Calculated properties

NASICON-type CsHf2(PO4)3
functional: r2SCAN
vibrational frequency with the highest IR intensity: 1004 1/cm
highest infrared intensity among the vibrational modes: 8640 km/mol
ΣI_IR: 19463 km/mol
frequency of the highest polar LO mode: 1210 1/cm

NiCuSn2 intermetallic (P21/m, no. 11)
functional: PET-OMat-S (machine-learned potential)
ΔH_f: -0.08 eV atom⁻¹

barium zinc arsenide BaZn2As2 (P-3m1, no. 164)
functional: derived from HSE06, and from the study of doping limits (r2SCAN, against HSE06's band edges)
doping-limit window width: 1.84 eV

barium cadmium antimonide Ba3Cd2Sb4 (C2/m, no. 12), n-type conduction
functional: HSE06 + spin-orbit coupling
Seebeck coefficient (1e+18 cm⁻³ doping, 600 K): -15 uV/K
Seebeck coefficient (1e+19 cm⁻³ doping, 600 K): -19 uV/K
Seebeck coefficient (1e+20 cm⁻³ doping, 600 K): -48 uV/K
Seebeck coefficient (1e+21 cm⁻³ doping, 600 K): -18 uV/K

zirconium iridium nickel germanide Zr2IrNiGe4 (Pm, no. 6)
functional: MACE-MPA-0 (machine-learned potential)
atomic volume: 17.7 Å3/atom

barium neodymium gallium oxide BaNdGaO4 (P212121, no. 19), F_{O}, site 4a at 0.24 0.45 0.3, in the growth that favours it most
functional: r2SCAN with HSE06 band edges
remark: further charges may be stable
defect formation energy with E_F halfway between the VBM and CBM: 0.17 eV

scandium hafnium nitride Sc4HfN4 (I4/m, no. 87)
functional: r2SCAN
elastic constant C11: 349 GPa
elastic constant C12: 77.3 GPa
elastic constant C13: 105 GPa
elastic constant C33: 342 GPa
elastic constant C44: 125 GPa
elastic constant C66: 135 GPa

YZrInGa intermetallic (P4mm, no. 99)
functional: SevenNet-l3i5 (machine-learned potential)
wavenumber of the lowest-lying optical phonon at the Brillouin zone centre (negative if imaginary): 82.47 1/cm

aluminum indium gallium nitride Al4InGaN2 (P-6m2, no. 187)
functional: r2SCAN+SOC
theoretical bandgap: 0.00 eV

IrO3 (iridium trioxide) (P6322, no. 182)
functional: LDA+U
atomic volume: 10.3 Å3/atom

Nb2VPb5Te2 (P4/mmm)
functional: r2SCAN+rVV10
atomic volume: 25.9 Å3/atom

tantalum niobium sulfide TaNb2S6 (Cm, no. 8)
functional: rVV10
ΔH_f: -1.16 eV atom⁻¹

Y4RuCd (F-43m)
functional: r2SCAN
number of electrons per f.u. not assigned to any atom: 0.08

Ru2GeSn (P4/mmm, no. 123), Sn_{Ge}^{0}, 32-atom cell
functional: HISS
near-Fermi-level density of states (DOS, window half-width ≈ 0.4 eV): 0.144 states/eV per atom

CoF3 (C2/m)
functional: r2SCAN+U
atomic volume: 12.7 Å3/atom
measured: CoF3 (R-3c): volume 12.09 Å³/atom (diffraction)

PdIn2, (111) film, about 7 Å thick, with Cd for the outermost In
functional: rVV10
remark: doubtful
WF: 4.06 eV